Task: estimate the r2SCAN result for monoclinic Zn2As2O7 [C2/c, No. 15].
Answer: zinc 3d occupation number per atom 9.9, occupied Zn 3d band center relative to the valence band maximum -4.01 eV, arsenic 4s occupation number per atom 0.5, occupied As 4s band center relative to the valence band maximum -9.22 eV, arsenic 4p occupation number per atom 1.2 and occupied As 4p band center relative to the valence band maximum -5.21 eV

Q: What does HSE06 give for monoclinic Ag2InSeS2 [Cc, No. 9] (biaxially strained by +3% in the (001) plane) (remark: doubtful: the average over energy may be far from the value at the Fermi level itself, and can even change the other way)?
A: The DOS near E_F (about ±0.4 eV) is 0.363 states/eV per atom.

Q: What does r2SCAN give for tetragonal Ru2HfGa [P4/mmm, No. 123]?
A: The density of states at the Fermi energy is 0.46 per eV per atom.

Q: What does HSE06 give for a neutral vacant Sn site in tetragonal Pt4GaSn [P4/mmm, No. 123] (periodic cell with 24 atoms)?
A: The DOS near E_F (about ±0.4 eV) is 0.316 states/eV per atom.

Task: estimate the r²SCAN+U result for Ga2AlVO6 [C2/c].
Answer: atomic volume 10.3 Å3/atom

Task: estimate the r²SCAN+rVV10 result for triclinic C15H13ClN2S [P-1, No. 2].
Answer: m_e* at 19° from [11−1] 2.0 m_e, m_e* at 7° from [1−11] 4.7 m_e and electron effective mass m_e* (19° off the b-axis) 8.6 m_e

Task: estimate the r²SCAN+rVV10 result for ZrV2Te6 [C2/m].
Answer: d ln M/d ln V 0.39 and bulk modulus of elasticity 30.0 GPa

Q: What does r²SCAN+rVV10 give for Ir2Te5 [P1]?
A: The E_form is -0.28 eV atom⁻¹.

Task: estimate the r2SCAN result for Co2AuTe4 [Fd-3m].
Answer: reflection dip wavelength λ_dip 560 nm and reflectivity at the dip 43 %

Task: estimate the r2SCAN result for tetragonal Sc2ZrZn [P4mm, No. 99].
Answer: atomic volume 21.7 Å3/atom

Task: estimate the r2SCAN result for tetragonal V3CoNi12 [P4/mmm, No. 123].
Answer: ρλ along the worst axis 29.1 ×10⁻¹⁶ Ω m² and transport spin polarisation -20 %

Task: estimate the r²SCAN+rVV10 result for orthorhombic CH7F5N4Zr [Pnma, No. 62].
Answer: density ρ 2.46 g/cm^3

Q: What does r2SCAN give for rhombohedral Nb4SiSe8 [R3m, No. 160]?
A: The energy above the ground-state hull is 62 meV atom⁻¹, the atomisation energy per atom is 4.78 eV atom⁻¹ and the density ρ is 5.97 g/cm^3.

Task: estimate the r2SCAN result for Na2LiUS4 [P2/m].
Answer: Li-site V_zz -0.023 ×10²¹ V/m², lithium electric field gradient (EFG) asymmetry parameter 0.99, modulus of the lithium nuclear quadrupole coupling e²Qq/h 0.023 MHz and frequency of the uppermost Li NQR line 0.013 MHz

Q: What does r²SCAN+rVV10 with HSE06 band edges give for the LiPd (10-11)/LiTaO3 (11-20) contact (remark: this method failed a lab check: a barrier's change between two metals on one substrate)?
A: The n-type Schottky barrier is 1.00 eV and the p-type Schottky barrier is 4.24 eV.

Q: What does HSE06 give for Mg2Hg4S4TeSe [Cm]?
A: The density ρ is 6.085 g/cm^3, the mean nearest-neighbour (NN) spacing is 2.526 Å, the lattice parameter a is 7.349 Å, the unit-cell parameter b is 12.68 Å, the c-axis length is 7.348 Å and the conventional unit-cell parameter β is 109.0 °.

Q: What does r2SCAN give for a (10-1) slab of monoclinic Mg3ZnO4 [Cm, No. 8] (MgZnO2 termination above Mg2O2, from the bulk band edges)?
A: The surface electron affinity is 3.03 eV.

Q: What does r²SCAN+U+rVV10 give for monoclinic RbAgCo2Cl6 [C2/c, No. 15]?
A: The energy above the ground-state hull is 44 meV atom⁻¹ and the density ρ is 3.37 g/cm^3.

Task: estimate the r2SCAN result for LiCe2CuO2Se2 [P-4m2].
Answer: density of states effective mass for electrons 2.4 m_e, conduction-band effective DOS at room temperature 9.4e+19 per cm³, ΔE to next CB (same spin) 0.10 eV, hole DOS effective mass 32 m_e, valence-band effective DOS at room temperature 4.6e+21 per cm³ and energy separation to the next valence band of the same spin 0.00 eV

Q: What does PET-OMat-S (machine-learned potential) give for ZnSiSbAs [C2] (3 + 3 superlattice)?
A: The isotropic shear modulus μ (Hill approximation) is 32.78 GPa, the Hill Young's modulus E_H is 82.14 GPa, the Voigt-Reuss-Hill Poisson ratio ν_VRH is 0.253, the isotropic aggregate V_P is 4.550 km/s, the aggregate shear-wave velocity V_S is 2.616 km/s and the Debye temperature Θ_D from the average sound velocity is 295.2 K.

Q: What does HSE06 give for interstitial B diffusion in fluorite-type CaF2 [Fm-3m, No. 225] (1- charge state, unpaired electrons: 2)?
A: The E_mig for 3D diffusion is 1.14 eV.

Task: estimate the r²SCANh result for tetragonal zircon BiVO4 [I41/amd, No. 141].
Answer: calculated direct band gap 3.60 eV, density ρ 6.31 g/cm^3 and formation energy ΔE_cp relative to the most competing phases -61 meV atom⁻¹
Experiment gives it a density of 6.25 g/cm³ (dreyerite, X-ray).

Task: estimate the r²SCAN with spin–orbit coupling result for orthorhombic Bi2OS2 [Cmc21, No. 36] (remark: The undoped crystal's own electrons and holes change the coefficient by 10 μV/K or more up to 10¹⁸ per cm³ at 900 K, and the second set's often at heavier doping and lower temperature too. Those values hang on the gap, and on giving electrons and holes the same relaxation time. r2SCAN usually makes a gap too narrow. HSE06 gives these bands a gap of 1.29 eV).
Answer: S_undoped(600 K) with DOS scattering -673 uV/K and S_undoped(900 K) with DOS scattering -442 uV/K

Task: estimate the r2SCAN result for monoclinic Zr2Rh2BiSb [Pm, No. 6].
Answer: mean atoms-in-molecules (AIM) basin volume for Zr 15.2 Å³, mean atoms-in-molecules (AIM) basin volume for Rh 22.1 Å³, mean atoms-in-molecules (AIM) basin volume for Bi 27.5 Å³ and mean atoms-in-molecules (AIM) basin volume for Sb 26.0 Å³

Task: estimate the r2SCAN result for a (10-10) slab of hexagonal Y2O2(CN2) [P63/mmc, No. 194] (half a plane of CN2 termination above YO, from the bulk band edges).
Answer: surface electron affinity 1.76 eV

Task: estimate the r²SCAN+U result for monoclinic Cs3UI2Cl6 [C2/m, No. 12].
Answer: valence-band effective DOS at room temperature 2.9e+20 per cm³, energy separation to the next valence band of the same spin 0.01 eV and energy offset to the valence-band maximum of the other spin channel 0.00 eV

Q: What does r2SCAN give for NiPd3 [I4/mmm]?
A: The site magnetic moment (max.) is 1.11 μ_B, the μ_0M_s is 0.40 T, the absolute spin polarisation at the Fermi level is 75 % and the FM stabilisation energy against the most favourable competing order is 35 meV per magnetic atom.

Task: estimate the r2SCAN result for tetragonal AlN [P42/mnm, No. 136] (biaxially strained by +1% in the (110) plane).
Answer: lowest zone-center optical phonon frequency (negative if imaginary) 134.2 cm-1, average lattice thermal conductivity at room temperature 229.7 W/m·K, in-plane (⊥ c) lattice thermal conductivity at room temperature 199.3 W/m·K, lattice thermal conductivity parallel to c (300 K) 290.6 W/m·K and Tr(κ_L)/3 at room temperature with zero isotopic mass variance 229.9 W/m·K
As measured, unstrained AlN (P63mc) has a thermal conductivity of 285 W/(m K) (295 K) and a thermal conductivity of 260 W/(m K) (substrate ceramic). As measured, unstrained AlN (wurtzite, P63mc) has a thermal conductivity of 2.85 W/(cm K) (300 K, highest measured value).

Q: What does r²SCAN with spin–orbit coupling give for antiferroelectric KCN?
A: The valence-band spin splitting is 0.00 meV, the spin-splitting coefficient α_VB is 0.00 eV Å, the conduction-band spin splitting Δ_c is 0.00 meV and the linear spin-splitting coefficient of the conduction band is 0.00 eV Å.

Q: What does r²SCAN+rVV10 give for triclinic Li2PbNpCl8 [P-1, No. 2]?
A: The valence-band hole effective mass at an angle of 4° to c is 1.1 m_e, the hole effective mass along a direction 21° from [1−10] is 5.0 m_e and the hole effective mass along a direction 17° from [110] is 21 m_e.

Task: estimate the r²SCAN+rVV10 result for LaAtBr2 [P21/m].
Answer: La–Br nearest-neighbor distance 3.09 Å and La–At nearest-neighbor distance 3.41 Å

Task: estimate the r²SCAN+rVV10 shifted to the HSE06 gap result for triclinic Li2CeSnCl8 [P-1, No. 2].
Answer: 589 nm refractive index for polarization 3° off the c-axis 0.19, refractive index at 589 nm in a direction 17° from the a axis 1.62 and refractive index at 589 nm in a direction 34° from the b axis 1.91